First-principles data

Crystal & Space group & Case & Functional & Result & experimental value \\
\hline
Nb6Mn6BeSi5 & P-62m & double counting: fixed, bands: r2scan, kelvin: 600 & r2SCAN+DMFT at 600 K with a fixed double counting, paramagnetic & paramagnet's gap by DMFT 0.0 eV; paramagnet's largest lasting local moment along one axis by DMFT 0.66 μB; largest instantaneous local moment along one axis by DMFT 2.12 μB & - \\
V7Co5H10 (vanadium cobalt hydride) & #123 & double counting: fixed, bands: r2scan, kelvin: 600 & r2SCAN+DMFT at 600 K with a fixed double counting, paramagnetic & paramagnet's gap by DMFT 0.0 eV; paramagnet's largest lasting local moment along one axis by DMFT 0.93 μB; largest instantaneous local moment along one axis by DMFT 1.89 μB & - \\
bunsenite (NiO) & - & double counting: following, bands: r2scan, kelvin: 600 & r2SCAN+DMFT at 600 K with no U on the anions, paramagnetic & paramagnet's gap by DMFT 3.0 eV; paramagnet's largest lasting local moment along one axis by DMFT 1.83 μB; largest instantaneous local moment along one axis by DMFT 1.87 μB & NiO (Fm-3m): band gap 4.2 eV (probably optical gap) \\
LiCuMg5NiO8 & #71 & double counting: fixed, bands: r2scan, kelvin: 600 & r2SCAN+DMFT at 600 K with a fixed double counting, paramagnetic & paramagnet's gap by DMFT 0.0 eV; paramagnet's largest lasting local moment along one axis by DMFT 1.82 μB; largest instantaneous local moment along one axis by DMFT 1.87 μB & - \\
Li2Ti3Sb2Te2 & #164 & double counting: fixed, bands: r2scan, kelvin: 600 & r2SCAN+DMFT at 600 K with a fixed double counting, paramagnetic & paramagnet's gap by DMFT 0.0 eV; paramagnet's largest lasting local moment along one axis by DMFT 0.94 μB; largest instantaneous local moment along one axis by DMFT 1.77 μB & - \\
MnTa9Nb2S6 (manganese tantalum niobium sulfide) & #28 & double counting: fixed, bands: pbesol, kelvin: 600 & PBEsol+DMFT at 600 K with a fixed double counting, paramagnetic & paramagnet's gap by DMFT 0.0 eV; lasting local moment by DMFT 2.61 μB; instantaneous local moment by DMFT 3.07 μB & - \\
Ti3PbN (titanium lead nitride) & #221 & double counting: fixed, bands: r2scan, kelvin: 600 & r2SCAN+DMFT at 600 K with a fixed double counting, paramagnetic & paramagnet's gap by DMFT 0.0 eV; paramagnet's largest lasting local moment along one axis by DMFT 0.43 μB; largest instantaneous local moment along one axis by DMFT 1.62 μB & - \\
Ti6CN2 & P42/mnm & - & PBEsol+DMFT at 600 K with a fixed double counting, paramagnetic & paramagnet's gap by DMFT 0.0 eV; mass enhancement by DMFT 1.17; electronic heat capacity coefficient γ by DMFT, per formula unit 11.9 mJ/(mol K²); largest instantaneous local moment along one axis by DMFT 1.57 μB; paramagnet's largest lasting local moment along one axis by DMFT 0.09 μB & - \\
Cu2Sb-type MnAlGe & #129 & double counting: fixed, bands: r2scan, kelvin: 600 & r2SCAN+DMFT at 600 K with a fixed double counting, paramagnetic & paramagnet's gap by DMFT 0.0 eV; paramagnet's largest lasting local moment along one axis by DMFT 1.61 μB; largest instantaneous local moment along one axis by DMFT 2.37 μB & MnAlGe (P4/nmm): band gap 0 eV (metallic, no gap) \\
FeNiSi & Pnma & double counting: fixed, bands: r2scan, kelvin: 600 & r2SCAN+DMFT at 600 K with a fixed double counting, paramagnetic & paramagnet's gap by DMFT 0.0 eV; paramagnet's largest lasting local moment along one axis by DMFT 0.72 μB; largest instantaneous local moment along one axis by DMFT 1.82 μB & - \\
Fe2Pd3CuAl6 & P4/mmm & double counting: fixed, bands: pbesol, kelvin: 600 & PBEsol+DMFT at 600 K with a fixed double counting, paramagnetic & paramagnet's gap by DMFT 0.0 eV; mass enhancement by DMFT 2.20; electronic heat capacity coefficient γ by DMFT, per formula unit 38.0 mJ/(mol K²); paramagnet's largest lasting local moment along one axis by DMFT 0.93 μB; largest instantaneous local moment along one axis by DMFT 1.83 μB & - \\
Ti4Mn3Al & P4/mmm & double counting: fixed, bands: pbesol, kelvin: 600 & PBEsol+DMFT at 600 K with a fixed double counting, paramagnetic & paramagnet's gap by DMFT 0.0 eV; mass enhancement by DMFT 1.58; electronic heat capacity coefficient γ by DMFT, per formula unit 26.3 mJ/(mol K²); paramagnet's largest lasting local moment along one axis by DMFT 1.16 μB; largest instantaneous local moment along one axis by DMFT 2.29 μB & - \\